Computed values

compound & space group & system & functional & remark & result & experiment \\
\hline
monoclinic C2H10As2N2O4 & C2/c & F incorporated on the O sublattice (F_O), site 8f at 0.16 0.5 0.52, in equilibrium with the phases into which the crystal would decompose & r2SCAN+rVV10 with HSE06 band edges & - & energy of defect formation with the Fermi level at the gap centre 1.43 eV & - \\
rhombohedral molybdenum iron germanide (Mo2Fe3Ge) & R-3m & - & r2SCAN+SOC & - & magnetocrystalline anisotropy energy per unit volume -2.91 MJ/m³; magnetic anisotropy ΔE -0.48 meV per magnetic atom; spin magnetization μ₀M 1.14 T & - \\
orthorhombic scandium telluride (Sc2Te) & Pnma & dilute-limit Si incorporation & DFT-r2SCAN & it replaces Te & solution enthalpy at the solid solubility limit 0.00 eV; solute misfit volume -7.3 Å³ per solute atom & - \\
monoclinic SnZnSbAs & Cc & (110) surface, terminated by half a layer of Sb, with Zn beneath, from the bulk band edges & r2SCAN+rVV10 & - & surface ionization potential (IP) 4.47 eV & - \\
nickel(111)–corundum-type alumina(0001) interface & - & - & r2SCAN+rVV10 & - & separation between the metal and substrate slabs 1.93 Å & - \\
orthorhombic potassium plutonium oxide (K3PuO4) & Cmmm & - & r2SCAN shifted to the HSE06 gap & - & n(0) 1.80; high-frequency relative permittivity 3.22; RI at 589 nm 1.83; Δn(λ → ∞) 0.192; birefringence Δn at 589 nm 0.206; Abbe value 32 & - \\
Mg2Pd3Sb & P-3m1 & +2.4% biaxial strain in the (0001) plane, other dimensions held & vdW-DF & doubtful & elastic strain energy 13.33 meV per atom & - \\
orthorhombic gold fluoride (AuF) & Pnma & at 300 K & r2SCAN+rVV10 & - & wavenumber below which vibrational modes carry 50% of the heat current 64 cm-1; wavenumber below which vibrational modes carry 90% of the heat current 154 cm-1 & - \\
rhombohedral cesium lithium bismuth bromide (CsLi2BiBr6) & R-3 & +1% biaxial strain in the (10-10) plane, other dimensions held & DFT-r2SCAN & without LO-TO splitting & highest Γ-point phonon frequency 242 cm-1 & - \\
tetragonal scandium zirconium arsenide (Sc2ZrAs2) & P4/mbm & - & DFT-r2SCAN & - & number of electrons in occupied 3d states per Sc atom 1.9; band center ε_3d − EF of occupied Sc states -2.15 eV; number of electrons in occupied 4d states per Zr atom 3.1; band center ε_4d − EF of occupied Zr states -1.94 eV; number of electrons in occupied 4s states per As atom 1.5; band center ε_4s − EF of occupied As states -11.59 eV & - \\
monoclinic C18H32CdN6O8 & C2 & Cl incorporated on the O sublattice (Cl_O), site 4c at 0.07 0.29 0.31, in equilibrium with the phases into which the crystal would decompose & r2SCAN+rVV10 with HSE06 band edges & - & energy of defect formation with the Fermi level at the gap centre 2.89 eV & - \\
orthorhombic calcium zinc silicide (Ca2Zn2Si3) & Cmcm & - & DFT-r2SCAN & - & reflectivity for light of wavelength 450 nm 53 %; reflectivity for light of wavelength 550 nm 46 %; reflectivity for light of wavelength 633 nm 47 %; reflectivity for light of wavelength 650 nm 48 % & - \\
orthorhombic cadmium beryllium selenide (CdBeSe2) & Pna2_1 & F incorporated on the Se sublattice (F_Se), site 4a at 0.11 0.15 0.6, in the growth that favours it most & r2SCAN with HSE06 band edges & - & energy of defect formation with the Fermi level at the gap centre 1.78 eV & - \\
stibnite Sb2S3 & Pnma & - & PET-OMat (a learned potential that was trained on PBE), at its own relaxed structure and not DFT's & - & mean atomic volume 26.3 Å3/atom & volume 24.37 Å³/atom (diffraction) \\
monoclinic rubidium antimonide (RbSb2) & C2/m & - & r2SCAN+SOC & The undoped crystal's own electrons and holes change the coefficient by 10 μV/K or more up to 10¹⁸ per cm³ at 600 K and up to 10¹⁹ at 900 K, and the second set's often at heavier doping and lower temperature too. Those values, of which some even have their sign reversed, hang on the gap, and on giving electrons and holes the same relaxation time. r2SCAN usually makes a gap too narrow. HSE06 gives these bands a gap of 0.83 eV & undoped Seebeck coefficient along the third-best conducting direction at 300 K 155 uV/K; undoped Seebeck coefficient along the third-best conducting direction at 600 K 50 uV/K; undoped Seebeck coefficient along the third-best conducting direction at 900 K 37 uV/K & - \\
RbGaSnTe3 & Cmcm & - & r2SCAN+rVV10 & - & Vzz at the Rb nucleus 0.39 ×10²¹ V/m²; quadrupole asymmetry parameter for rubidium 0.95; magnitude of e²qQ/h at the Rb site 1.26 MHz; highest ν_NQR(Rb) 0.721 MHz; Vzz at the Ga nucleus -5.28 ×10²¹ V/m²; quadrupole asymmetry parameter for gallium 0.43 & - \\
monoclinic potassium manganese chloride (K3MnCl6) & P2_1/c & - & r2SCAN+U+rVV10 & - & convex hull distance ΔE_hull 31 meV per atom; theoretical density 2.33 g/cm³ & - \\
hexagonal CsVCl3 & P63/mmc & - & PET-OMat-S (machine-learned potential) & - & formation enthalpy -1.72 eV atom⁻¹ & - \\
orthorhombic intermetallic Pt5Pd & Cmmm & - & PET-MAD-S 1.6 (machine-learned potential) & - & lowest optical phonon frequency at Γ (imaginary shown as negative) 93.10 cm-1 & - \\
orthorhombic calcium nickel tin germanide (Ca2Ni3SnGe) & Pmma & - & DFT-r2SCAN & - & distance between the nearest nickel and germanium atoms 2.30 Å; distance between the nearest nickel and tin atoms 2.50 Å; distance between the nearest calcium and nickel atoms 2.79 Å & - \\
rhombohedral strontium lanthanum nitride (Sr2LaN2) & R-3m & - & r2SCAN+rVV10 & - & interband imaginary permittivity ε″ at 3 eV 5.2; interband imaginary permittivity ε″ at 5 eV 3.8 & - \\
Nb2MnNi3 & P63/mmc & - & r2SCAN+SOC & - & magnetocrystalline anisotropy energy per unit volume -1.17 MJ/m³; magnetic anisotropy ΔE -0.58 meV per magnetic atom; spin magnetization μ₀M 0.37 T & - \\
tetragonal intermetallic HfNi2Sn2 & P4/nmm & - & DFT-r2SCAN & - & Vzz at the Hf nucleus 11.4 ×10²¹ V/m²; quadrupole asymmetry parameter for hafnium 0.00; magnitude of e²qQ/h at the Hf site 927 MHz; highest ν_NQR(Hf) 199 MHz & - \\
hexagonal titanium copper selenide (Ti6CuSe2) & P-62m & - & DFT-r2SCAN & - & Vzz at the Cu nucleus -1.07 ×10²¹ V/m²; quadrupole asymmetry parameter for copper 0.00; magnitude of e²qQ/h at the Cu site 5.68 MHz; highest ν_NQR(Cu) 2.84 MHz; Vzz at the Se nucleus -1.64 ×10²¹ V/m²; quadrupole asymmetry parameter for selenium 0.00 & - \\